Computed values

With r²SCAN, we obtain for the (10-11) surface of Hf10Ga6C [P-31m] (8.7 Å film) a theoretical E_gap of 0.00 eV.
Calculations on monoclinic C₆H₁₄O₅ [C2] (at 3 GPa) with r²SCAN yield a theoretical E_gap of 6.53 eV.
Calculations on KWO(P2O7) [P21/c] with HSE06 yield a theoretical E_gap of 2.91 eV.
With HSE06, we obtain for triclinic C₁₉H₁₈O₃ [P1̄] a theoretical E_gap of 4.03 eV.
Calculations on tetragonal Al₂AgTi [P4mm] with HSE06 yield a theoretical E_gap of 0.00 eV.
With HSE06, we obtain for monoclinic RuCsF₅ [C2/c] a theoretical E_gap of 2.51 eV.
Calculations on rhombohedral HfGe₃Si₂N₈ [R3m] with HSE06 yield a theoretical E_gap of 3.03 eV.
With r²SCAN, we obtain for C14 Laves phase Tc₂Tm (remark: 4f levels left out) a theoretical E_gap of 0.00 eV.
Calculations on monoclinic Cu₅(NH₃)₄(CN)₆ [P2₁/c] with HSE06 yield a theoretical E_gap of 3.02 eV.
Calculations on orthorhombic Zn₂Sn₂SeTe₃ [Cmmm] with HSE06 yield a theoretical E_gap of 0.00 eV.
Calculations on Cs2SrPb2Se4 [C2/m] with DD-RSH-CAM yield a theoretical E_gap of 2.13 eV.
Calculations on rhombohedral BiLi₆KO₆ [R3̄m] with HSE06 yield a theoretical E_gap of 3.25 eV.
Calculations on Cu2InAlS4 [I-42m] with mBEEF yield a theoretical E_gap of 1.03 eV.
Calculations on trigonal AuI (gold(I) iodide) [P3̄m1] with RS-DDH yield a theoretical E_gap of 1.33 eV.
Calculations on cubic MgTe (magnesium telluride) [Fm3̄m] (at 0.5 GPa) with MN12-SX yield a theoretical E_gap of 1.69 eV. Experiment gives MgTe (phase not stated) at ambient pressure a band gap of 3.49 eV.
With r2SCANh, we obtain for monoclinic Pd₂BaS₄ [P2₁/m] a theoretical E_gap of 1.68 eV.
With HSE06, we obtain for IrAl2 [Fm-3m] a theoretical E_gap of 0.00 eV.
Calculations on orthorhombic MgGeAs₂ (magnesium germanium arsenide) [Pna2₁] with HSE06 yield a theoretical E_gap of 1.59 eV.
Calculations on monoclinic SrAl₂O₄ (strontium aluminate) [P2₁/m] with HSE06 yield a theoretical E_gap of 6.51 eV. In the lab, SrAl2O4 (P21) shows a band gap of 6.5 eV.
Calculations on triclinic LiGeAsO₅ [P1̄] with HSE06 yield a theoretical E_gap of 5.18 eV.
Calculations on orthorhombic GaSBr [Pmn2₁] with HSE06+D3 yield a theoretical E_gap of 3.37 eV.
Calculations on orthorhombic LaIBr [Cmcm] with r2SCAN+rVV10 yield a theoretical E_gap of 0.00 eV.
With HISS, we obtain for orthorhombic RbKCs₂SeS [I2₁2₁2₁] a theoretical E_gap of 3.07 eV.
With HSE06, we obtain for cubic Co₂ZnTe₄ [Fd3̄m] a theoretical E_gap of 0.25 eV.